When K2CdTl3 (space group Cm) is calculated with r2SCAN meta-GGA, the unscreened plasma energy of free electrons is 2.40 eV, the least unscreened plasma energy over polarisations is 1.85 eV, the lowest plasmon is 8.50 eV, the sunlight absorbed by an opaque piece is 48 %, the daylight through a 10 nm film is 25 % and the width of hyperbolic range is 0.00 eV.

We ran r2SCAN+U on a disordered solid solution of (VₓIn₁₋ₓ)₂O₃ (x = 0.25) (space group #167) and found that its mean sizes of spin moments in atomic spheres (V) is 1.52 μB.

We ran r2SCAN+rVV10 on Ba2RhCu (space group P63/mmc) and found that its interband ε2 (3 eV) is 7.4 and its interband ε2 (5 eV) is 2.9.

We ran r2SCAN meta-GGA on BaNi₂S₄ (space group #11) and found that its highest phonon frequency is 447 cm-1, its highest longitudinal phonon frequency at gamma is 447 cm-1, its mean phonon frequency is 227 cm-1, its Debye temperature of the mean phonon frequency is 435 K, its widest phonon gap is 35 cm-1 and its zero point energy is 42.2 meV/atom.

We ran r2SCAN+rVV10 on Ba₂Ti₃Se₈ (space group #12) (remark: has imaginary modes) and found that its most imaginary phonon frequency is -15 cm-1, its highest phonon frequency is 312 cm-1 and its highest longitudinal phonon frequency at gamma is 312 cm-1.

We ran r2SCAN with HSE06 band edges on the P_Si defect in alpha-SrSiO₃ (space group #15) (site 4e at 0 0.83 0.25) and found that its transition level above valence band (+1/-1) is 4.85 eV and its transition level below conduction band (+1/-1) is 1.57 eV.

We ran r2SCAN+U on Na₅MnO₄ (space group #31) and found that its shear modulus is 30.9 GPa, its Young's modulus is 78.9 GPa, its Poisson ratio is 0.28, its density is 2.91 g/cm³, its hydrostatic bulk modulus is 58.8 GPa and its universal anisotropy index is 0.20.

When Ba₅Au₂Sn (space group #140) is calculated with r2SCAN meta-GGA, the bulk modulus is 24 GPa.

We ran r2SCAN+rVV10 on Pnma Cr3C2(001) on R-3c LaCuO3(01-12) and found that its work of separation is 6.14 J/m², its shortest distance across is 1.78 Å and its contact potential is -1.57 eV.

When C₁₈H₁₃NO (space group #15) is calculated with r2SCAN+rVV10, the formation energy is -0.01 eV/atom.

When BaOs(PO₄)₂ (space group #12) is calculated with r2SCAN meta-GGA, the mean Bader charge (Ba) is 1.72 e, the mean Bader charge (Os) is 2.19 e, the mean Bader charge (P) is 3.87 e and the mean Bader charge (O) is -1.46 e.

We ran r2SCAN+U on BaMn2Si2O7 (space group C2/c) and found that its electrons per atom (filled shells, Ba 5p) is 5.9, its band centre from the valence band top (filled shells, Ba 5p) is -11.81 eV, its electrons per atom (filled shells, Mn 3d) is 5.2, its band centre from the valence band top (filled shells, Mn 3d) is -2.34 eV, its electrons per atom (filled shells, Si 3p) is 0.9 and its band centre from the valence band top (filled shells, Si 3p) is -5.42 eV.

We ran r2SCAN+SOC on FeNi7 (space group Fm-3m) and found that its orbital moments (spins along a, Fe) is 0.046 μB.

When Sr₃Y₂UN₆ (space group #12) is calculated with HSE06 hybrid DFT, the calculated least direct gap is 2.42 eV, the calculated band gap with spin-orbit coupling is 2.27 eV and the calculated least direct gap with spin-orbit coupling is 2.27 eV.

When CaYIrPd (space group F-43m) is calculated with r2SCAN meta-GGA, the states at the Fermi level per eV per atom of its element (Ca 3d) is 0.12, the states at the Fermi level per eV per atom of its element (Y 4d) is 0.21, the states at the Fermi level per eV per atom of its element (Ir 5d) is 0.096 and the states at the Fermi level per eV per atom of its element (Pd 4d) is 0.079.

We ran r2SCAN meta-GGA on Sr₂NbO₃N(001) (space group #63) (outermost layer half a plane of ON, subsurface Sr₂NbO₂, from the bulk band edges) and found that its surface electron affinity is 3.96 eV.

When NaBaTiNbO₆ (space group #216) is calculated with HSE06 hybrid DFT, the calculated least direct gap is 3.05 eV and the calculated band gap with spin-orbit coupling is 3.02 eV.

When W₃ZrS₈ (space group #187) is calculated with BEEF-vdW, the formation energy is -0.92 eV/atom.

We ran r2SCAN+rVV10 on Rb2DyTmSe4 (space group P2/m) (remark: 4f levels left out) and found that its energy above hull is 1 meV/atom and its density is 5.74 g/cm³.

When hole transport in TmP₅ (space group #11) is calculated with HSE06 hybrid DFT, the Seebeck coefficient at 900 K (doping 1e+18 per cm³) is 44 μV/K, the Seebeck coefficient at 900 K (doping 1e+19 per cm³) is 409 μV/K, the Seebeck coefficient at 900 K (doping 1e+20 per cm³) is 251 μV/K and the Seebeck coefficient at 900 K (doping 1e+21 per cm³) is 122 μV/K.

When Ge₂Te₃ (space group #15) is calculated with HSE06 hybrid DFT, the volume is 37.2 Å³/atom.

When melt-quenched amorphous SiN₀.₅₆₂ (density 2.362 g/cm³) is calculated with r2SCAN meta-GGA (remark: a learned potential made the glass), the static dielectric constant is 10.853.

We ran r2SCAN meta-GGA on CaMg₂Pt(100) (space group #62) (outermost layer Ca, subsurface Pt) and found that its tensile surface stress averaged over directions is 0.2 N/m.

When CeSi (space group #62) (-1.6% uniaxial strain along [010]) is calculated with GGA-PBEsol, the net magnetic moment is 0.23 μB/atom. Measurements on unstrained CeSi (orthorhombic FeB-type, Pnma) find a saturation moment per atom of 0.875 μB (single crystal).